Task: estimate the r²SCAN + SOC result for AlCoTa (Cmcm).
Answer: Co orbital magnetic moment (spin quantization axis along b) 0.055 Bohr magnetons and orbital magnetic moment of cobalt with spins along c 0.046 Bohr magnetons

Q: What does DFT (r2SCAN) give for AgLa₄Te₃ (P2/c)?
A: The average volume per atom is 34 Å3/atom.

Q: What does DFT (r2SCAN) give for AgLi₂Ge (R3̄m)?
A: The Ge–Ge nearest-neighbor distance is 2.53 Å, the d_NN(Li–Ag) is 2.62 Å, the Li–Li nearest-neighbor distance is 2.62 Å and the d_NN(Ag–Ge) is 2.64 Å.

Task: estimate the DFT (r2SCAN) result for β-TiLi₂O₃ (C2/c).
Answer: average volume per atom 9 Å3/atom
Measurements on TiLi2O3 (C2/c) find a volume of 8.86 Å³/atom (diffraction).

Q: What does r²SCAN+rVV10 give for SnSrSe₃ (Pnma) (300 K)?
A: The a-axis lattice thermal conductivity of a single 100 nm grain is 1.1 W/m·K, the single-grain lattice thermal conductivity κ_l (b axis, 100 nm grain) is 2.2 W/m·K and the lattice thermal conductivity κ_L of an individual 100 nm crystallite along the c axis is 0.87 W/m·K.

Task: estimate the WC result for beta-cristobalite SiO₂ (I4̄2d).
Answer: average volume per atom 15 Å3/atom
When SiO2 (P3221) is measured, the volume is 12.55 Å³/atom (diffraction).

Q: What does DFT (r2SCAN) give for Cu2HfSn (P63/mmc)?
A: The DOS at the Fermi level (SOC included) is 0.21 per eV per atom.

Task: estimate the r²SCAN+rVV10 result for NpOAt (P4/nmm).
Answer: electron density-of-states effective mass 11 m₀, N_C (300 K) 8.8e+20 per cm³, spacing of the two lowest conduction bands in the spin channel of the CBM 0.02 eV, effective mass of holes 9.6 m₀, effective hole mass for density of states calculations 15 m₀ and effective density of states at the valence band edge at 300 K 1.5e+21 per cm³

Q: What does r²SCAN+rVV10 shifted to the HSE06 gap give for CsTlCu2I4 (I222)?
A: The n(0) is 2.06, the electronic dielectric constant is 4.22, the RI at 589 nm is 2.15, the long-wavelength birefringence is 0.068, the Δn(589 nm) is 0.069 and the constringence is 15.

Q: What does r²SCAN+U+rVV10 give for Ca3MnBr8 (R-3m)?
A: The formation energy from the elements is -2.0 eV/atom.

Q: What does DFT (r2SCAN) give for PuLa₂N₄ (Pbam)?
A: The electron density-of-states effective mass is 6.4 m₀, the N_C (300 K) is 4.1e+20 per cm³, the spacing of the two lowest conduction bands in the spin channel of the CBM is 0.00 eV, the effective mass of holes is 11 m₀, the effective hole mass for density of states calculations is 18 m₀ and the effective density of states at the valence band edge at 300 K is 1.9e+21 per cm³.

Task: estimate the DFT (r2SCAN) result for Ba3Zn4Ge2 (C2/m).
Answer: formation energy from the elements -0.4 eV/atom

Q: What does DFT (r2SCAN) give for the (9 1 0) surface of Cu₃Li₇Na₄SiTe₉ (C222₁)?
A: The surface energy is 0.3 J/m².

Q: What does r²SCANh give for Ga2TeS2 (I41md)?
A: The electronic dielectric constant is 5.60, the frequency of the lowest Γ-point optical mode is 54 1/cm and the highest zone-centre vibrational frequency including the LO shift is 391 1/cm.

Q: What does DFT (r2SCAN) give for AlAg₂Y (Fm3̄m)?
A: The absorptive part of the interband relative permittivity at 0.5 eV is 15, the absorptive part of the interband relative permittivity at 0.75 eV is 16, the absorptive part of the interband relative permittivity at 1 eV is 26, the absorptive part of the interband relative permittivity at 1.25 eV is 23, the absorptive part of the interband relative permittivity at 1.5 eV is 19 and the absorptive part of the interband relative permittivity at 2 eV is 20.

Task: estimate the DFT (r2SCAN) result for Ca2MgSn5 (Pbam).
Answer: Re(ε) at 633 nm -25 and imaginary dielectric function ε_2(633 nm) 18

Q: What does hybrid DFT (HSE06) give for Sr4Hf3IrO12 (P-1)?
A: The maximum magnitude of the atomic-sphere moment μ(Ir) is 0.51 Bohr magnetons.

Task: estimate the r²SCAN, for the best-conducting or the mean polarisation result for La2Al3Sn (P6/mmm) (remark: above a zero of ε1 at 0.67 eV that is too damped to count).
Answer: lowest plasmon energy for the most conductive or the average polarisation 12.85 eV

Task: estimate the DFT (r2SCAN) result for Ag₁₃Mg₃ (P4mm).
Answer: bulk elastic modulus 92 GPa

Task: estimate the DFT (r2SCAN) result for Ga₂Zn₄Zr₃ (C2/m).
Answer: N(E_F) 0.38 per eV per atom

Q: What does DFT (r2SCAN) give for orthorhombic SrPbO3 (Pnma)?
A: The total magnetic moment per atom is 0.0 Bohr magnetons per atom.

Task: estimate the DFT (r2SCAN) result for SnMg₂LaGe (I4mm).
Answer: ω_p 4.48 eV, rms electron group velocity at E_F 6.35 ×10⁵ m/s, product of resistivity and mean free path 16.4 ×10⁻¹⁶ Ω m², smallest principal plasma frequency 3.42 eV, ω_p,max 6.06 eV and ρ_0λ along the best axis 9.57 ×10⁻¹⁶ Ω m²

Task: estimate the DFT (r2SCAN) result for spinel Cu₂GeO₄ (300 K).
Answer: median phonon group velocity (heat-carrying modes, κ_max direction) 2.8 km/s and median phonon lifetime (heat-carrying modes, κ_max direction) 19 ps

Q: What does PET-OMat-S (machine-learned potential) give for Rh₂SrB₂N (I4/mmm) (at 5 GPa)?
A: The min. optical phonon freq. at Γ (imag. as negative) is 118.9 1/cm.